Simulation summary

| crystal | symmetry | system | theory | remark | calculated band-gap energy [eV] | measured |
|---|---|---|---|---|---|---|
| BeCdSSe | P3m1 | -1.2% biaxial strain in the (0001) plane | HSE06@PBE | - | 1.81 | - |
| ordered In<sub>0.5</sub>Ga<sub>0.5</sub>N | R3m | +1.5% strain applied along the [0001] axis | HSE06@PBE | - | 1.12 | In0.5Ga0.5N (alloy, wurtzite, P63mc): band gap 1.75 eV (film, 295 K, optical absorption) |
| ilmenite-type magnesium metasilicate | - | at a pressure of 6 GPa | BLYP | - | 6.62 | MgSiO3 (enstatite, Pbca) at ambient pressure: band gap 8.8 eV (300 K, normal-incidence specular reflectance) |
| AgSbF8 | C2/m | - | HSE06 | - | 2.86 | - |
| WPo3O9 | P63 | - | an optimally tuned hybrid with spin-orbit coupling | - | 2.97 | - |
| Mg2PN3 | Cc | - | r²SCAN | - | 4.02 | Mg2PN3 (Cmc21): band gap 5.3 eV (powder, N K-edge X-ray emission and absorption spectroscopy) |
| rock-salt sodium chloride | Fm-3m | - | GW (G0W0@PBE) | - | 8.13 | band gap 8.5 eV (NaCl type) |
| NaUO3(OH) | R3m | - | HSE06 | - | 3.88 | - |
| Ag2 Cd1 In2 S5 | P2<sub>1</sub> | - | r²SCAN | - | 0.94 | - |
| (001)-oriented rock-salt vanadium carbide surface | - | film thickness 4.2 Å | PBEsol | - | 0.00 | bulk VC (NaCl type, Fm-3m): band gap 0 eV (a metal, no gap) |
| Al2NP | P3m1 | (11-20) surface, 6.9 Å film | PBEsol+D3(BJ) | - | 1.55 | - |
| Ge3Si5 | P3m1 | -1% biaxial strain in the (0001) plane | PBE+rVV10L | doubtful: the gap is so narrow that the bands may be crossed or inverted | 0.14 | - |
| iridium diselenide | P4<sub>2</sub>/mnm | - | PBEsol | - | 0.00 | IrSe2 (orthorhombic, Pnma): optical gap 1.0 eV (polycrystal, p-type, approximate value) |
| ordered Sc<sub>0.5</sub>Al<sub>0.5</sub>N | P3m1 | - | PW91 | - | 3.22 | - |
| ilmenite-type LiNbO3 | R-3 | - | HSE06 | - | 5.42 | LiNbO3 (R3c): optical gap 3.78 eV (single crystal, indirect, non-reduced crystal, optical absorption) |
| Ga3 P2 Sb1 | P3m1 | - | r2SCAN+rVV10 | - | 0.00 | Ga3 P2 Sb1 (alloy, F-43m): band gap 1.65 eV (film) |
| Cr1 S4 Sn1 Tl1 | P2/m | - | HSE06 | - | 1.22 | - |
| B6P | R-3m | - | HSE06 | - | 3.21 | band gap 3.3 eV (boron carbide type, 300 K, indirect, E perpendicular to c, optical absorption) |
| B1 lead sulfide | - | - | PBEsol | - | 0.19 | band gap 0.41 eV (bulk) |
| SiB3 | P2/m | - | HSE06 | - | 2.18 | SiB3 (Imma): band gap 2.0 eV (diffuse reflectance) |
| Cs1 Na1 O1 | P4/nmm | - | HSE06 | - | 2.57 | - |
| wurtzite aluminum nitride | P6<sub>3</sub>mc | under biaxial strain of +1% in the (0001) plane | HSE06@PBE | - | 5.31 | unstrained AlN (P63mc): band gap 6.28 eV |
| HT-lithium cobalt oxide | - | - | LDA | - | 0.91 | - |
| As3 I1 Zn2 | C2/c | uniaxially strained by +1.5% along [010], zero transverse strain | HSE06@PBE | - | 1.55 | - |